DFT-PBEsol predicts that HfTa2C3 (I4/mmm) has a mean atomic volume of 11.3 Å³ per atom.
r2SCAN+U predicts that FeOsO4 (Pnc2) has an E(lowest non-FM order) − E(FM) of -90 meV per magnetic atom.
DFT-r2SCAN predicts that KVO2(OH)2 (Fdd2) has an EST (electron) of 1.40 eV, a depth of the electron polaron state below the conduction band minimum of 3.50 eV and a depth of the small electron polaron state localised on vanadium of 3.50 eV.
r2SCAN+rVV10 gives Cs2PtAu (P-3m1) a formation energy from the elements of -0.21 eV atom⁻¹.
optB88-vdW gives ZrNCl (R-3m) (at 6 GPa) a computed minimum direct band gap of 2.218 eV. As measured, ZrNCl (R-3m) at ambient pressure has a smallest direct gap of 3.4 eV (at an unstated temperature, by optical absorption).
r2SCAN+U predicts that NaFe(SeO4)2 (C2/m) has a calculated density of 3.78 g/cm³.
r2SCAN+SOC gives TiTaNb2N4 (P3m1) a mean density of states in a window of roughly ±0.4 eV centred on EF of 0.292 states/eV per atom.
GW (G₀W₀@PBEsol) gives K2S (Fm-3m) a computed band-gap energy of 4.05 eV.
r2SCAN+U gives InAlMoO6 (P321) a mean atomic volume of 10.8 Å³ per atom.
VASP (PBEsol) gives Cu2O doped to 10^16 cm⁻³ with calcium, grown at 875 °C in 10^0 bar of hydrogen with the anion chemical potential a fraction 0.95 of the way from the anion-poor to the anion-rich limit, and subsequently annealed at 875 °C (remark: hydrogen from H2 or its compound with the anion, whichever gives it the lower chemical potential) a log₁₀(p/cm⁻³) of 20.61.
DFT-r2SCAN gives γ-Fe2SiO4 (Fd-3m) a total magnetic moment per atom of 1.14 μB/atom.
DFT-HSE06 gives Rb2MoO2F4 (Ama2) a computed band-gap energy of 5.12 eV.
DFT-r2SCAN gives Ba2UO2F6 (P-1) a calculated density of 6.14 g/cm³ and a cohesive energy of 5.72 eV atom⁻¹.
DFT-r2SCAN predicts that double perovskite Pb2MgTeO6 (Fm-3m) has a total magnetic moment per atom of 0.00 μB/atom.
DFT-r2SCAN predicts that NdThGeP (I41md) (remark: 4f levels left out) has a computed band-gap energy of 0.00 eV.
r2SCAN+U predicts that Li2NiTcO4 (P2/m) has a maximum magnetic moment on an individual atom of 1.67 μ_B, a saturation magnetization of 0.00 T and an E(lowest non-FM order) − E(FM) of -61 meV per magnetic atom.
vdW-DF-cx predicts that Li2HCl3 (R-3m) has a calculated density of 1.94 g/cm³ and a formation energy ΔEcp relative to the most competing phases of 30 meV per atom.
EAM (force field) predicts that B2 TiAl (Pm-3m) (remark: doubtful: the cell is unstable against strain in DFT) has an elastic tensor component C11 of 89.79 GPa, an elastic tensor component C12 of 93.89 GPa and an elastic tensor component C44 of 48.19 GPa.
DFT-PBE predicts that Heusler Ni2ZrGa has a total magnetic moment per atom of 0.00 μB/atom.
DFT-r2SCAN gives YRh3C (Pm-3m) a formation energy from the elements of -0.55 eV atom⁻¹.
DFT-PBEsol predicts that Ti2CAl MAX phase (P63/mmc) has a mean atomic volume of 13.6 Å³ per atom.
r2SCAN+rVV10 predicts that Tl5Te3 (I4/mcm) has a calculated density of 9.19 g/cm³, a formation energy ΔEcp relative to the most competing phases of -28 meV per atom, a cohesive energy of 2.75 eV atom⁻¹ and a density of states at the Fermi energy of 0.31 per eV per atom. When it is measured, the density is 9.29 g/cm³ (Cr5B3 type, X-ray density, X-ray diffraction).
DFT-r2SCAN predicts that CoAgAl2 (Fm-3m) has an electron-phonon resistivity at 300 K of 15.0 uOhm cm.
G₀W₀@r2SCAN predicts that HfP2S6 (R3) has a computed G₀W₀ quasiparticle band gap of 3.19 eV.